Calculated properties

When hexagonal ordered Ba0.5Ca0.5Pd2In (P-6m2) is calculated with r2SCAN meta-GGA, the plasma frequency ωp is 5.04 eV, the √⟨v_F²⟩ is 7.47 ×10⁵ m/s, the ρλ is 15.1 ×10⁻¹⁶ Ω m², the lowest plasma frequency ωp is 3.23 eV, the plasma frequency along the direction where it is highest is 5.74 eV and the ρ0λ along the best axis is 11.8 ×10⁻¹⁶ Ω m².

We ran r2SCAN+rVV10 on rhombohedral Se2 Ti1 (R-3m) and found that its plasma frequency ωp is 1.81 eV, its √⟨v_F²⟩ is 3.90 ×10⁵ m/s, its ρλ is 66.8 ×10⁻¹⁶ Ω m², its lowest plasma frequency ωp is 0.61 eV, its plasma frequency along the direction where it is highest is 2.17 eV and its ρ0λ along the best axis is 48.4 ×10⁻¹⁶ Ω m². In the lab, Se2 Ti1 (P-3m1) shows a plasma energy of 0.992 eV (single crystal, in the basal plane, 300 K, Drude-Lorentz fit to infrared reflectance).